Computed values

r²SCAN run on Au5Ga (P2_1/m, monoclinic) finished: unscreened Drude plasma frequency ħω_p = 6.24 eV, smallest principal Drude plasma energy ħω_p = 5.77 eV, localized surface plasmon resonance quality factor −ε_1/ε_2 at 633 nm = 1.4, α_s (opaque sample) = 23 %, T_vis of a 10 nm film = 34 %, spectral width of the hyperbolic regime = 0.00 eV
r²SCAN run on Al3Pd3Y2Zr (Amm2, orthorhombic) finished: unscreened Drude plasma frequency ħω_p = 3.69 eV, smallest principal Drude plasma energy ħω_p = 2.60 eV, energy of the lowest plasmon mode = 14.98 eV, α_s (opaque sample) = 43 %, T_vis of a 10 nm film = 22 %, spectral width of the hyperbolic regime = 0.00 eV
r²SCAN run on cubic perovskite CaH3Ni finished: unscreened Drude plasma frequency ħω_p = 5.34 eV, energy of the lowest plasmon mode = 1.98 eV, transparency bandwidth above the plasmon resonance = 0.10 eV, localized surface plasmon resonance quality factor −ε_1/ε_2 at 633 nm = 0.40, α_s (opaque sample) = 38 %, T_vis of a 10 nm film = 77 %
r²SCAN+rVV10 run on AsAuTe (P-1, triclinic) finished: unscreened Drude plasma frequency ħω_p = 4.02 eV, smallest principal Drude plasma energy ħω_p = 1.90 eV, energy of the lowest plasmon mode = 16.29 eV, α_s (opaque sample) = 49 %, spectral width of the hyperbolic regime = 0.17 eV
r²SCAN run on TiV4W5 (P4/mmm, tetragonal) finished: unscreened Drude plasma frequency ħω_p = 6.61 eV, smallest principal Drude plasma energy ħω_p = 5.25 eV, energy of the lowest plasmon mode = 16.20 eV, α_s (opaque sample) = 35 %, T_vis of a 10 nm film = 19 %, spectral width of the hyperbolic regime = 0.00 eV
r²SCAN run on TiPd3Al (Cmcm) finished: unscreened Drude plasma frequency ħω_p = 4.15 eV, smallest principal Drude plasma energy ħω_p = 1.95 eV, energy of the lowest plasmon mode = 12.77 eV, α_s (opaque sample) = 44 %, T_vis of a 10 nm film = 27 %, spectral width of the hyperbolic regime = 0.15 eV
r²SCAN run on Fe3Co (Pmma) finished: unscreened Drude plasma frequency ħω_p = 6.20 eV, smallest principal Drude plasma energy ħω_p = 6.05 eV, energy of the lowest plasmon mode = 7.05 eV, localized surface plasmon resonance quality factor −ε_1/ε_2 at 633 nm = 0.10, α_s (opaque sample) = 38 %, T_vis of a 10 nm film = 24 %
r²SCAN run on S4SbSc6 (Cmcm, orthorhombic) finished: unscreened Drude plasma frequency ħω_p = 2.41 eV, smallest principal Drude plasma energy ħω_p = 1.96 eV, energy of the lowest plasmon mode = 18.53 eV, localized surface plasmon resonance quality factor −ε_1/ε_2 at 633 nm = 0.85, α_s (opaque sample) = 42 %, T_vis of a 10 nm film = 51 %
r²SCAN run on Sr2Pd5Zn4 (Fmmm) finished: unscreened Drude plasma frequency ħω_p = 4.39 eV, smallest principal Drude plasma energy ħω_p = 3.34 eV, energy of the lowest plasmon mode = 7.36 eV, localized surface plasmon resonance quality factor −ε_1/ε_2 at 633 nm = 0.41, α_s (opaque sample) = 39 %, T_vis of a 10 nm film = 33 %
r²SCAN+rVV10 run on AgLaSb2 (P4/nmm, tetragonal) finished: unscreened Drude plasma frequency ħω_p = 4.40 eV, smallest principal Drude plasma energy ħω_p = 1.00 eV, energy of the lowest plasmon mode = 13.12 eV, α_s (opaque sample) = 49 %, T_vis of a 10 nm film = 28 %, spectral width of the hyperbolic regime = 0.84 eV [observed: plasma energy = 5.01 eV (single crystal, in the basal plane, 295 K, reflectivity)]
r²SCAN run on Ir2Mg8Ni (C2/m, monoclinic) finished: unscreened Drude plasma frequency ħω_p = 4.87 eV, smallest principal Drude plasma energy ħω_p = 4.46 eV, energy of the lowest plasmon mode = 13.49 eV, localized surface plasmon resonance quality factor −ε_1/ε_2 at 633 nm = 0.55, α_s (opaque sample) = 33 %, T_vis of a 10 nm film = 29 %
r²SCAN run on LaHfCu (P4/nmm) finished: unscreened Drude plasma frequency ħω_p = 4.63 eV, smallest principal Drude plasma energy ħω_p = 2.39 eV, energy of the lowest plasmon mode = 12.32 eV, localized surface plasmon resonance quality factor −ε_1/ε_2 at 633 nm = 0.37, α_s (opaque sample) = 37 %, T_vis of a 10 nm film = 26 %
r²SCAN run on AuCd5Li6 (Immm, orthorhombic) finished: unscreened Drude plasma frequency ħω_p = 7.16 eV, smallest principal Drude plasma energy ħω_p = 7.02 eV, energy of the lowest plasmon mode = 8.46 eV, localized surface plasmon resonance quality factor −ε_1/ε_2 at 633 nm = 1.7, α_s (opaque sample) = 16 %, T_vis of a 10 nm film = 27 %
r²SCAN run on Pt2Zn15Zr2 (R-3m, rhombohedral) finished: unscreened Drude plasma frequency ħω_p = 3.41 eV, smallest principal Drude plasma energy ħω_p = 3.29 eV, energy of the lowest plasmon mode = 13.86 eV, localized surface plasmon resonance quality factor −ε_1/ε_2 at 633 nm = 0.21, α_s (opaque sample) = 39 %, T_vis of a 10 nm film = 28 %
r²SCAN run on CaGe6Rh4 (I-42m, tetragonal) finished: unscreened Drude plasma frequency ħω_p = 2.92 eV, smallest principal Drude plasma energy ħω_p = 1.43 eV, energy of the lowest plasmon mode = 17.82 eV, α_s (opaque sample) = 52 %, T_vis of a 10 nm film = 20 %, spectral width of the hyperbolic regime = 0.00 eV
r²SCAN run on Ba2BiGe3Pd4 (P-4m2, tetragonal) finished: unscreened Drude plasma frequency ħω_p = 3.96 eV, smallest principal Drude plasma energy ħω_p = 2.47 eV, energy of the lowest plasmon mode = 11.71 eV, localized surface plasmon resonance quality factor −ε_1/ε_2 at 633 nm = 0.72, α_s (opaque sample) = 39 %, T_vis of a 10 nm film = 43 %